Task: estimate the HSE06 hybrid DFT result for In4SnS8 (space group R3m).
Answer: E_form -0.60 eV per atom

Q: What does r2SCAN meta-GGA give for Tl2HgSnSe4 (space group I-42m)?
A: The E_form is -0.44 eV per atom.

Task: estimate the r²SCAN+rVV10 result for herzenbergite (SnS).
Answer: E_form -0.51 eV per atom
When SnS (Pnma) is measured, the formation enthalpy is -100 kJ/mol (298 K).

Task: estimate the DFT (PBEsol) result for rhombohedral Al4C3 (space group R-3m).
Answer: E_form -0.10 eV per atom
Experimentally, Al4C3 (R-3m) has a formation enthalpy of -51.6 kcal/mol (298 K).

Q: What does r2SCAN meta-GGA give for O4-LiCoO2 (space group P63mc)?
A: The E_form is -1.71 eV per atom.
Measurements on LiCoO2 (R-3m) find a formation enthalpy of -678.1 kJ/mol (powder, 298 K, high-temperature oxide melt drop solution calorimetry).

Q: What does r2SCAN meta-GGA give for ScAg2Al (space group Fm-3m)?
A: The E_form is -0.34 eV per atom.

Q: What does r²SCAN+rVV10 give for ordered Na0.5Li0.5N3 (space group P-1)?
A: The E_form is -0.18 eV per atom.

Task: estimate the r²SCAN+rVV10 result for Cd2OCl2 (space group Fddd).
Answer: E_form -1.31 eV per atom

Task: estimate the r²SCAN+rVV10 result for BiI3 (space group R-3c).
Answer: E_form -0.45 eV per atom
In experiments on BiI3 (trigonal, D0_5 type, R-3), the formation enthalpy is -150.6 kJ/mol, or -0.3902 eV/atom (298.15 K).

Q: What does r2SCAN meta-GGA give for α-LiMgP?
A: The E_form is -0.91 eV per atom.

Q: What does r²SCAN0 give for Cs2LiAl3F12 (space group R-3m)?
A: The E_form is -3.78 eV per atom.

Q: What does r²SCAN+rVV10 give for Cs2MnSnCl6 (space group P4/mbm)?
A: The E_form is -1.85 eV per atom.